Compound, Symmetry, Case, Functional, Remark, Result, measured
Ba₂SrAu, "P4/mmm, #123", "Ca_Ba center, 1 in 16", DFT-r2SCAN, -, DOS within ~0.4 eV of EF 0.984 states/eV per atom, -
LaTlS₂, "R3̄m, #166", -, DFT-HSE06, -, theoretical minimum direct energy gap 3.284 eV, -
hexagonal Ge2Bi2Te5, P-3m1, -, DFT-HSE06, doubtful: it includes the strain energy of another functional's geometry, ΔEf -0.15 eV/atom, "formation enthalpy = -210 kJ/mol (powder, 298 K, EMF of concentration cells)"
CsRbInGaO4, I-4, at 3 GPa, DFT-HSE06, -, theoretical minimum direct energy gap 4.092 eV, -
Hf3OsCu2, P4/mmm, -, DFT-r2SCAN, -, modulus of rigidity 69 GPa; elastic modulus (E) 182 GPa, -
NbGa3 on GaN(0001), -, -, DFT-r2SCAN, -, interfacial energy 1.26 J m⁻², -
Ru₄O₃F₉, "P1, #1", -, DFT-r2SCAN, -, 44 component of the elastic stiffness tensor in Voigt notation 75.0 GPa; 55 component of the elastic stiffness tensor in Voigt notation 74.0 GPa; 66 component of the elastic stiffness tensor in Voigt notation 52.1 GPa; 14 component of the elastic stiffness tensor in Voigt notation -39.6 GPa; 15 component of the elastic stiffness tensor in Voigt notation 5.9 GPa; 16 component of the elastic stiffness tensor in Voigt notation -4.5 GPa, -
MgMn3Al2Ge2, P-4m2, -, DFT-r2SCAN, -, "magnetisation with non-collinear order allowed 0.57 T; ΔE = E(FM) − E(lowest order, noncollinear included) 69 meV per magnetic atom", -
ScSe2, C2/m, -, DFT-r2SCAN, -, ε∞ 8.92; ionic part of the relative permittivity 9.02; refractive index 2.99; optical anisotropy Δn 0.481; below-gap reflectance 0.248; clamped-ion polarisability 12.7 Å³ per formula unit, -
"non-crystalline Si-Mg-O-N (cation ratio Si:Mg = 64:36, N/(N+O) = 0.63)", -, -, r2SCAN+rVV10, a learned potential made the glass, density ρ 2.90 g/cm^3, -
Ba₄GeP, "P4/mmm, #123", +1.8% shear strain between [110] and [001], DFT-r2SCAN, -, lowest ω_opt(Γ) (< 0 if imaginary) 33.18 cm⁻¹, -
Cs₂H₂SSe, "P1̄, #2", -, DFT-r2SCAN, doubtful, hole conductivity effective mass (directional harmonic mean) 1.193 m0, -
TiW₃, "Fm3̄m, #225", -, DFT-r2SCAN, -, slope of ω(P) for the highest-energy phonon 1.7 cm-1/GPa; mode Grüneisen parameter γ(ω_max) 1.53; lowest Grüneisen parameter among modes from 50 cm-1 upward 1.53; bulk modulus (K) 262 GPa, -
BaMg2PtIn, I4mm, -, DFT-r2SCAN, -, unscreened free-electron (Drude) plasma energy 4.79 eV; lowest plasmon frequency 9.75 eV; localized surface plasmon resonance quality factor −ε1/ε2 at 633 nm 0.80; solar absorptance at zero transmittance 32 %; daylight transmittance of a 10 nm film 39 %; energy width ΔE of the hyperbolic window 0.00 eV, -
LiSc₃O₄, "I4/mmm, #139", -, DFT-r2SCAN, -, bulk modulus K 178 GPa, -
Au, Im-3m, -, DFT-r2SCAN, -, ħω_p 9.41 eV; Fermi-surface rms average of vF 14.9 ×10⁵ m/s; product of electrical resistivity ρ and carrier mean free path λ 8.31 ×10⁻¹⁶ Ω m², "Au (Fm-3m): plasma energy = 9 eV (approximate, Drude plasma energy)"
Mn₄O₇, "P1̄, #2", -, r2SCAN+U, -, ΔEf -1.88 eV/atom, -
AlOCl, Pmmn, -, r2SCAN+rVV10, -, Al–O nearest-neighbor distance 1.86 Å; Al–Cl nearest-neighbor distance 2.29 Å, -
In3SnO6, R-3, -, DFT-r2SCAN, -, phonon contribution to the Helmholtz free energy (T = 50 K) 53 meV atom⁻¹; phonon contribution to the Helmholtz free energy (T = 100 K) 51 meV atom⁻¹; phonon contribution to the Helmholtz free energy (T = 200 K) 40 meV atom⁻¹; phonon contribution to the Helmholtz free energy (T = 298 K) 21 meV atom⁻¹; phonon contribution to the Helmholtz free energy (T = 600 K) -78 meV atom⁻¹; phonon contribution to the Helmholtz free energy (T = 1000 K) -267 meV atom⁻¹, -
BaPd₂S₄, "P2₁/m, #11", "N_S center, site 2e at 0.03 0.25 0.79", r2SCAN with HSE06 band edges, -, "E_ZPL (hole capture, initial charge -1) 1.58 eV; Franck–Condon relaxation energy on hole trapping by the -1 charge state 0.57 eV; mean phonon energy ħω for hole capture at q = -1 38 meV; crossing-point barrier for nonradiative multiphonon hole capture by the center in charge state -1 0.45 eV; vertical emission energy for radiative hole capture by the -1 state 1.01 eV; emission bandwidth at 300 K for hole capture by a center of charge -1 0.44 eV", -
BiPt3O8, P63mc, -, DFT-r2SCAN, -, bulk modulus K 99 GPa, -
SrPdAu₁₁, "C2/m, #12", -, DFT-r2SCAN, -, N(EF) with SOC 0.28 per eV per atom, -
"non-crystalline As–Te–Se (37 at.% As, 35 at.% Te and 28 at.% Se)", -, -, r2SCAN with HSE06's shift, a learned potential made the glass, index of refraction (n) for 1550 nm light 3.640, -
La2MgCu3, P-3m1, -, DFT-r2SCAN, -, Im ε_inter at ħω = 3 eV 9.4; Im ε_inter at ħω = 5 eV 6.8, -
ZnIn6Sb2, P-62m, -, r2SCAN+rVV10, -, volume-specific absorption cross-section σ_abs/V of a small sphere in H₂O (400–700 nm) 6.4 μm²/μm³; volume-specific absorption cross-section σ_abs/V of a small sphere in H₂O (700–1350 nm) 2.3 μm²/μm³, -
HfZrO₄, "Pc, #7", "La_Hf–Ti_Hf pair, an ordered alloy", DFT-HSE06, the host may rearrange around La_Hf–Ti_Hf(+1); the host may rearrange around La_Hf–Ti_Hf(+2), double donor level (2+/+) above Ev 0.50 eV; double donor level (2+/+) below Ec 5.09 eV, -
KGdTe₄, "P4/nbm, #125", at 600 K, r2SCAN+rVV10, -, median velocity of phonons carrying heat along the worst-conducting direction 1.0 km s⁻¹; median lifetime of the phonons responsible for heat conduction along the hardest heat-flow direction 9.1 ps, -
Ag₂PdWS₄(100), "P4̄2m, #111", -, DFT-r2SCAN, -, surface ionization potential (IP) 3.91 eV, -
Mg₂Ga₂Se₅, "P3̄m1, #164", -, rev-vdW-DF2, -, net spin moment 0.00 μB/atom, -
Zr₄InGaC₂, "P6̄m2, #187", -, DFT-r2SCAN, -, per-atom electron population of the occupied Zr(4d) states 2.9; DOS-weighted average of E − EF over occupied Zr 4d states -2.34 eV; per-atom electron population of the occupied In(5s) states 1.2; DOS-weighted average of E − EF over occupied In 5s states -5.14 eV; per-atom electron population of the occupied In(5p) states 2.2; DOS-weighted average of E − EF over occupied In 5p states -2.16 eV, -
RbLuS₂(0001), "R3̄m, #166", "outermost layer a half-occupied layer of Rb, subsurface S", r2SCAN+rVV10, "The ionisation energy lies outside the usual range, so it may be wrong", surface energy 0.67 J m⁻², -
Fe₃VSe₄, "P4̄, #81", -, DFT-r2SCAN, -, energy above hull (E_hull) 70 meV atom⁻¹; cohesive energy (E_coh) 4.11 eV/atom; density ρ 5.08 g/cm^3, -